r²SCAN run on CuBe2GaS4 in I-42m, at 600 K finished: κ_ph ∥ a = 8.9 W/mK, b-direction phonon thermal conductivity k_ph = 8.9 W/mK, κ_lat (c axis) = 7.2 W/mK
r²SCAN run on BeMgO₂ in Pna2₁, No. 33, 600 K finished: lattice thermal conductivity = 11 W/mK, k_L (no isotope scattering) = 11 W/mK, κ_lat (grain size 100 nm) = 8.1 W/mK, lattice thermal diffusivity α_L = 2.6 mm²/s, volumetric specific heat at constant volume = 4.01 MJ/(m³ K), heat-capacity-weighted anharmonic linewidth (% of frequency) = 2.0
r2SCAN+U run on brownmillerite-type Co₂La₂O₅, 300 K finished: lattice thermal conductivity = 2.4 W/mK, k_L (no isotope scattering) = 2.4 W/mK, κ_lat (grain size 100 nm) = 1.9 W/mK, lattice thermal diffusivity α_L = 0.93 mm²/s, volumetric specific heat at constant volume = 2.53 MJ/(m³ K), heat-capacity-weighted anharmonic linewidth (% of frequency) = 3.9
r2SCAN+rVV10 run on SSeTeZr in P2₁/m, No. 11, 300 K finished: lattice thermal conductivity = 4.1 W/mK, k_L (no isotope scattering) = 4.2 W/mK, κ_lat (grain size 100 nm) = 2.7 W/mK, lattice thermal diffusivity α_L = 2.6 mm²/s, volumetric specific heat at constant volume = 1.58 MJ/(m³ K), heat-capacity-weighted anharmonic linewidth (% of frequency) = 2.2
r2SCAN+rVV10 run on Se₄SnZn₂ in I4̄2m, No. 121, 600 K finished: lattice thermal conductivity = 2.6 W/mK, k_L (no isotope scattering) = 2.7 W/mK, κ_lat (grain size 100 nm) = 1.8 W/mK, lattice thermal diffusivity α_L = 1.6 mm²/s, volumetric specific heat at constant volume = 1.62 MJ/(m³ K), heat-capacity-weighted anharmonic linewidth (% of frequency) = 2.3
r²SCAN run on AlGa₂MnS₆ in C2/c, No. 15, 300 K finished: lattice thermal conductivity = 4.7 W/mK, k_L (no isotope scattering) = 4.7 W/mK, κ_lat (grain size 100 nm) = 2.4 W/mK, lattice thermal diffusivity α_L = 2.4 mm²/s, volumetric specific heat at constant volume = 1.92 MJ/(m³ K), heat-capacity-weighted anharmonic linewidth (% of frequency) = 2.8
r²SCAN run on AsKLi₂ in Pmmn, No. 59, 300 K finished: lattice thermal conductivity = 2.6 W/mK, k_L (no isotope scattering) = 2.7 W/mK, κ_lat (grain size 100 nm) = 2.0 W/mK, lattice thermal diffusivity α_L = 1.6 mm²/s, volumetric specific heat at constant volume = 1.59 MJ/(m³ K), heat-capacity-weighted anharmonic linewidth (% of frequency) = 2.7
r²SCAN run on Ca2YNbO6 in P21/c, at 300 K finished: κ_ph ∥ a = 2.6 W/mK, b-direction phonon thermal conductivity k_ph = 2.6 W/mK, κ_lat (c axis) = 2.7 W/mK
r²SCAN run on YbBi2O4Cl in P4/mmm, at 600 K finished: lattice thermal conductivity = 3.5 W/mK, k_L (no isotope scattering) = 3.5 W/mK, κ_lat (grain size 100 nm) = 3.0 W/mK, lattice thermal diffusivity α_L = 1.4 mm²/s, volumetric specific heat at constant volume = 2.41 MJ/(m³ K), heat-capacity-weighted anharmonic linewidth (% of frequency) = 5.9
r²SCAN run on Li8CeO6 in R-3, at 300 K finished: lattice thermal conductivity = 3.1 W/mK, k_L (no isotope scattering) = 3.1 W/mK, κ_lat (grain size 100 nm) = 2.5 W/mK, lattice thermal diffusivity α_L = 0.97 mm²/s, volumetric specific heat at constant volume = 3.22 MJ/(m³ K), heat-capacity-weighted anharmonic linewidth (% of frequency) = 7.6
r2SCAN+U run on Bi2MnF12 in P1, at 300 K finished: lattice thermal conductivity = 0.80 W/mK, k_L (no isotope scattering) = 0.80 W/mK, κ_lat (grain size 100 nm) = 0.74 W/mK, lattice thermal diffusivity α_L = 0.31 mm²/s, volumetric specific heat at constant volume = 2.58 MJ/(m³ K), heat-capacity-weighted anharmonic linewidth (% of frequency) = 7.2
r2SCAN+rVV10 run on Bi₂CaSr₂ in P3̄m1, No. 164, 600 K finished: lattice thermal conductivity = 0.70 W/mK, k_L (no isotope scattering) = 0.70 W/mK, κ_lat (grain size 100 nm) = 0.59 W/mK, lattice thermal diffusivity α_L = 0.65 mm²/s, volumetric specific heat at constant volume = 1.08 MJ/(m³ K), heat-capacity-weighted anharmonic linewidth (% of frequency) = 7.6
r2SCAN+U run on MnNi₂O₂₄P₆Ti₃ in R3, No. 146, 600 K finished: κ_ph ∥ a = 1.7 W/mK, b-direction phonon thermal conductivity k_ph = 1.7 W/mK, κ_lat (c axis) = 1.6 W/mK
r2SCAN+rVV10 run on Ho2CdS4 in Fd-3m, at 300 K finished: lattice thermal conductivity = 5.9 W/mK, k_L (no isotope scattering) = 5.9 W/mK, κ_lat (grain size 100 nm) = 2.6 W/mK, lattice thermal diffusivity α_L = 3.8 mm²/s, volumetric specific heat at constant volume = 1.55 MJ/(m³ K), heat-capacity-weighted anharmonic linewidth (% of frequency) = 1.7
r2SCAN+rVV10 run on S₃SeW₂ in Pm, No. 6, 600 K finished: lattice thermal conductivity = 29 W/mK, k_L (no isotope scattering) = 29 W/mK, κ_lat (grain size 100 nm) = 14 W/mK, lattice thermal diffusivity α_L = 13 mm²/s, volumetric specific heat at constant volume = 2.13 MJ/(m³ K), heat-capacity-weighted anharmonic linewidth (% of frequency) = 0.41
r2SCAN+U run on CrTiAsO6 in P-31c, at 300 K finished: κ_ph ∥ a = 15 W/mK, b-direction phonon thermal conductivity k_ph = 15 W/mK, κ_lat (c axis) = 14 W/mK
r²SCAN run on PRu₂Sb₃ in Pm, No. 6, 300 K finished: lattice thermal conductivity = 15 W/mK, k_L (no isotope scattering) = 15 W/mK, κ_lat (grain size 100 nm) = 8.6 W/mK, lattice thermal diffusivity α_L = 7.6 mm²/s, volumetric specific heat at constant volume = 1.94 MJ/(m³ K), heat-capacity-weighted anharmonic linewidth (% of frequency) = 0.56
r2SCAN+U run on CaMo2O4 in Fd-3m, at 300 K finished: lattice thermal conductivity = 14 W/mK, k_L (no isotope scattering) = 14 W/mK, κ_lat (grain size 100 nm) = 8.1 W/mK, lattice thermal diffusivity α_L = 5.7 mm²/s, volumetric specific heat at constant volume = 2.39 MJ/(m³ K), heat-capacity-weighted anharmonic linewidth (% of frequency) = 0.83
r²SCAN run on V4Co5Sb5 in I-4, at 300 K finished: lattice thermal conductivity = 12 W/mK, k_L (no isotope scattering) = 12 W/mK, κ_lat (grain size 100 nm) = 5.8 W/mK, lattice thermal diffusivity α_L = 5.5 mm²/s, volumetric specific heat at constant volume = 2.25 MJ/(m³ K), heat-capacity-weighted anharmonic linewidth (% of frequency) = 0.51
r²SCAN run on 2H-AlP, 300 K finished: lattice thermal conductivity = 96 W/mK, k_L (no isotope scattering) = 96 W/mK, κ_lat (grain size 100 nm) = 33 W/mK, lattice thermal diffusivity α_L = 58 mm²/s, volumetric specific heat at constant volume = 1.66 MJ/(m³ K), heat-capacity-weighted anharmonic linewidth (% of frequency) = 0.29 [experimental value: AlP (sphalerite, F-43m): thermal conductivity = 92 W/(m K) (300 K)]
r²SCAN run on orthorhombic SrSnO3 in Pnma, at 300 K finished: lattice thermal conductivity = 4.9 W/mK, k_L (no isotope scattering) = 4.9 W/mK, κ_lat (grain size 100 nm) = 3.5 W/mK, lattice thermal diffusivity α_L = 1.9 mm²/s, volumetric specific heat at constant volume = 2.53 MJ/(m³ K), heat-capacity-weighted anharmonic linewidth (% of frequency) = 2.7 [experimental value: thermal conductivity = 4.5 W/(m K) (polycrystal, 295 K)]
r2SCAN+rVV10 run on 2H-I₂Pb, 300 K finished: lattice thermal conductivity = 0.83 W/mK, k_L (no isotope scattering) = 0.83 W/mK, κ_lat (grain size 100 nm) = 0.67 W/mK, lattice thermal diffusivity α_L = 0.86 mm²/s, volumetric specific heat at constant volume = 0.97 MJ/(m³ K), heat-capacity-weighted anharmonic linewidth (% of frequency) = 4.7
r2SCAN+rVV10 run on CaMn₈S₁₆ in P3̄m1, No. 164, 600 K (remark: metallic, and in good metals electrons carry most of the heat; the lattice part leaves out scattering by electrons, so may be too high) finished: κ_ph ∥ a = 4.7 W/mK, b-direction phonon thermal conductivity k_ph = 4.7 W/mK, κ_lat (c axis) = 0.85 W/mK
r²SCAN run on Ag₂O₁₂P₄Sr in P4/nbm, No. 125, 600 K finished: lattice thermal conductivity = 1.1 W/mK, k_L (no isotope scattering) = 1.1 W/mK, κ_lat (grain size 100 nm) = 1.0 W/mK, lattice thermal diffusivity α_L = 0.39 mm²/s, volumetric specific heat at constant volume = 2.70 MJ/(m³ K), heat-capacity-weighted anharmonic linewidth (% of frequency) = 6.3
r²SCAN run on BiCu₃S₄ in Pmn2₁, No. 31, 300 K (remark: metallic, and in good metals electrons carry most of the heat; the lattice part leaves out scattering by electrons, so may be too high) finished: lattice thermal conductivity = 1.1 W/mK, k_L (no isotope scattering) = 1.1 W/mK, κ_lat (grain size 100 nm) = 0.95 W/mK, lattice thermal diffusivity α_L = 0.60 mm²/s, volumetric specific heat at constant volume = 1.91 MJ/(m³ K), heat-capacity-weighted anharmonic linewidth (% of frequency) = 4.1
r2SCAN+U run on NiO₄S in Pmn2₁, No. 31, 300 K finished: lattice thermal conductivity = 6.5 W/mK, k_L (no isotope scattering) = 6.6 W/mK, κ_lat (grain size 100 nm) = 4.5 W/mK, lattice thermal diffusivity α_L = 2.5 mm²/s, volumetric specific heat at constant volume = 2.57 MJ/(m³ K), heat-capacity-weighted anharmonic linewidth (% of frequency) = 1.6
r²SCAN run on AlGd₃NiS₇ in P6₃, No. 173, 600 K finished: κ_ph ∥ a = 0.85 W/mK, b-direction phonon thermal conductivity k_ph = 0.85 W/mK, κ_lat (c axis) = 1.4 W/mK
r²SCAN run on MgO₆SnTe in P321, No. 150, 300 K finished: κ_ph ∥ a = 8.8 W/mK, b-direction phonon thermal conductivity k_ph = 8.8 W/mK, κ_lat (c axis) = 7.8 W/mK
r²SCAN run on N₃ScW in P2₁/m, No. 11, 300 K finished: lattice thermal conductivity = 12 W/mK, k_L (no isotope scattering) = 12 W/mK, κ_lat (grain size 100 nm) = 7.5 W/mK, lattice thermal diffusivity α_L = 5.5 mm²/s, volumetric specific heat at constant volume = 2.18 MJ/(m³ K), heat-capacity-weighted anharmonic linewidth (% of frequency) = 1.6
r²SCAN run on SV in Cmcm, No. 63, 300 K finished: κ_ph ∥ a = 16 W/mK, b-direction phonon thermal conductivity k_ph = 17 W/mK, κ_lat (c axis) = 24 W/mK
r²SCAN run on CuInCr4S8 in F-43m, at 300 K finished: lattice thermal conductivity = 13 W/mK, k_L (no isotope scattering) = 13 W/mK, κ_lat (grain size 100 nm) = 5.3 W/mK, lattice thermal diffusivity α_L = 6.3 mm²/s, volumetric specific heat at constant volume = 2.00 MJ/(m³ K), heat-capacity-weighted anharmonic linewidth (% of frequency) = 0.81
r2SCAN+rVV10 run on Ba₃MgS₆U in R3̄c, No. 167, 600 K finished: lattice thermal conductivity = 1.1 W/mK, k_L (no isotope scattering) = 1.1 W/mK, κ_lat (grain size 100 nm) = 0.92 W/mK, lattice thermal diffusivity α_L = 0.72 mm²/s, volumetric specific heat at constant volume = 1.56 MJ/(m³ K), heat-capacity-weighted anharmonic linewidth (% of frequency) = 5.3